Within HSE (33% exact exchange) defect energies in mass action, thallium-doped SnS with a dopant concentration of 10^18.5 cm⁻³, grown at 300 °C and anion share 1 is found to have a log10 of the p-type carrier density in 1/cm³ of 18.52, a log10 of the compensating charge concentration in cm⁻³ of 12.76 and a supersaturation expressed as a chemical potential difference of -0.0965 eV.

AgF3 in R-3c was studied in r2SCAN, where its ρ_calc equals 4.49 g/cc.

GdNi2P2 in I4/mmm was studied in r2SCAN, where its volume equals 14.1 Å³/atom.

Within PBEsol, RbO3Cl in R3m is found to have an elastic modulus C33 of 15.08 GPa, an elastic modulus C44 of 11.31 GPa, a ν_VRH of 0.253, a polycrystalline longitudinal sound velocity of 3.030 km/s, a polycrystalline shear wave velocity of 1.743 km/s and an elastic Debye temperature θ_D of 223.0 K.

the potassium platinum hydride K3Pt2H8 in P4/mmm was studied in r2SCAN+rVV10, where its calculated energy band gap equals 0.00 eV.

Within PBEsol, the zirconium hafnium carbide ZrHf2C3 in P-3m1 is found to have a volume of 12.4 Å³/atom.

Within r2SCAN, the scandium zirconium hydride ScZrH3 in P4/nmm is found to have a formation energy per atom of -0.61 eV/atom.

Within r2SCAN+rVV10, the yttrium nitride Y8N7 in Fm-3m is found to have a volume of 15.6 Å³/atom.

Within PBE0, the cadmium zinc telluride CdZnTe2 in P-4m2 (on the lattice of HgZnTe2) is found to have a calculated direct band gap of 2.485 eV.

Within PBEsol, mercuric iodate (Hg(IO3)2) in P3 is found to have a ρ_calc of 6.49 g/cc.

Within PBE0@PBE, an ultrathin sheet of SnBiSbS4 (two layers, parallel, S over Sb) (remark: doubtful) is found to have an ionization potential of 6.28 eV.

Within r2SCAN, the lithium manganese antimonide LiMnSb in P4/nmm is found to have a formation energy per atom of -0.52 eV/atom.

the rubidium potassium gold antimonide Rb3KAu2Sb2 in Pm was studied in r2SCAN, where its magnetization M equals 0.00 μB/atom.

CsYb2I4Cl in I4/mcm was studied in r2SCAN+rVV10, where its volume equals 35.9 Å³/atom.

Within r2SCAN, YMgZn2 in Fm-3m is found to have a formation energy per atom of -0.36 eV/atom.

Within PBEsol, alpha-magnesium hydride (+1% uniaxial strain along [110]) is found to have a calculated direct band gap of 4.349 eV.

rock-salt HfN in Fm-3m (-3.6% biaxial strain in the (110) plane) was studied in PET-OMAD-S (machine-learned potential), where its volume equals 10.9 Å³/atom. Experiment gives unstrained HfN (Fm-3m) a volume of 11.53 Å³/atom (diffraction).

Na2ZnS2 in Ibam was studied in r2SCAN, where its volume equals 20.9 Å³/atom.

Within r2SCAN, GdCo2Ni3 intermetallic in P6/mmm is found to have a maximum on-site magnetic moment of 7.17 μB, a μ_0M_s of 0.39 T, a magnitude of the spin polarization at the Fermi level of 79 % and an energy by which FM order is favored over the best competing order of -27 meV per magnetic atom.

the lead lutetium selenide PbLu2Se4 in Pnma was studied in HSE06, where its calculated energy band gap equals 2.35 eV.

Within r2SCAN, the titanium molybdenum arsenide TiMoAs2 in P2_1/m is found to have a ρ_calc of 7.27 g/cc, a formation energy with respect to competing phases of 39 meV/atom, an atomization energy per atom of 4.66 eV/atom and a N(E_F) of 0.31 per eV per atom.

barium iron niobate (Ba2FeNbO6) in Fm-3m was studied in r2SCAN, where its maximum on-site magnetic moment equals 3.95 μB, its μ_0M_s equals 0.00 T and its energy by which FM order is favored over the best competing order equals -32 meV per magnetic atom.

the yttrium ruthenium iodide Y2Ru2I in P6_3/mmc was studied in r2SCAN+rVV10, where its formation energy per atom equals -0.61 eV/atom.

CoAgCuPd intermetallic in P3m1 was studied in PBEsol, where its average DOS within approximately ±0.4 eV of the Fermi level equals 0.812 states/eV per atom, its DOS spin polarization near E_F equals -57.96 % and its maximum spin magnetic moment on a single atom equals 1.797 μB.